DFT results

* Zn4Cu5Te3O18 (C2/c): r2SCAN meta-GGA volume 11 Å³/atom [observed: Zn4Cu5Te3O18 (C2): volume = 11.27 Å³/atom (diffraction)]
* ordered PtSe1.5S0.5 (P-3m1), absolute temperature 300 K: r2SCAN+rVV10 lattice thermal conductivity within one 100 nm grain (a) 21 W/(m K), lattice thermal conductivity within one 100 nm grain (b) 21 W/(m K), lattice thermal conductivity within one 100 nm grain (c) 1.2 W/(m K)
* antiperovskite SnFe3C: r2SCAN meta-GGA shear modulus 79.8 GPa, Young's modulus 203 GPa, Poisson ratio 0.27, density 8.17 g/cm³, hydrostatic bulk modulus 147 GPa, universal anisotropy index 0.15
* RhBa2N (I-42d): r2SCAN+rVV10 field gradient Vzz (N) -3.57 ×10²¹ V/m², field gradient's asymmetry (N) 0.00, quadrupole coupling size (N) 1.77 MHz, highest NQR line (N) 1.33 MHz
* SrZnO2 (Pnma): full matrix elements in PBEsol, on HSE06's bands electron mobility from full matrix elements 120 cm²/(V s), hole mobility from full matrix elements 4 cm²/(V s)
* CaC2-type BaO2, uniaxially strained by +1.5% along [001]: r2SCAN+D3(BJ)-ATM energy relative to the unstrained cell 1.459 meV/atom, uniaxial stress, positive in tension 1.827 GPa
* parkerite-type Bi2Rh3S2: r2SCAN meta-GGA interband ε2 (0.5 eV) 34, interband ε2 (0.75 eV) 36, interband ε2 (1 eV) 26, interband ε2 (1.25 eV) 24, interband ε2 (1.5 eV) 24, interband ε2 (2 eV) 22
* Ti5Hf (Immm): r2SCAN meta-GGA field gradient Vzz (Hf) -2.60 ×10²¹ V/m², field gradient's asymmetry (Hf) 0.38, quadrupole coupling size (Hf) 212 MHz, highest NQR line (Hf) 44.8 MHz